First-principles data

1. CsAc₃SbAsTe₂ [P2/m, monoclinic]: HSE06 theoretical band gap 0.9 eV
2. MgHg₆Se₅Te₂ [R3m, rhombohedral], -1.6% (0001) biaxial strain: optPBE-vdW theoretical band gap 0.0 eV
3. BaScIrO₆ [P312, trigonal]: HSE06 theoretical band gap 0.0 eV
4. In₃GaAlP₅ [R3m, rhombohedral], in the In₃GaAlAs₅ lattice: HSE06 theoretical band gap 1.1 eV
5. BaMgSn₃ [I4̄m2, tetragonal]: r2SCAN theoretical band gap 0.0 eV
6. C14H13F3O5 [P-1]: HSE06 theoretical band gap 4.9 eV
7. ZnFeGe₂O₆ [C2/c, monoclinic]: HSE06 theoretical band gap 1.4 eV
8. A-site-ordered perovskite YCu3Mn4O12 [Im-3]: HSE06 theoretical band gap 0.0 eV
9. MgHgZn₂S₄ [I4̄2m, tetragonal]: HSE06 theoretical band gap 2.7 eV
10. NbOI₂ (niobium oxide diiodide) [C2/m, monoclinic]: r2SCAN+D3(BJ) theoretical band gap 0.9 eV [expt.: NbOI2 (C2): optical gap = 1.74 eV (nanostructure, 100 nm, optical absorption)]
11. PSF₃ (thiophosphoryl trifluoride) [P2₁/c, monoclinic]: HSE06 theoretical band gap 6.2 eV
12. AlSiTe₃ [C2/m, monoclinic], in the InSiTe₃ lattice: evGW0@PBEsol theoretical band gap 1.8 eV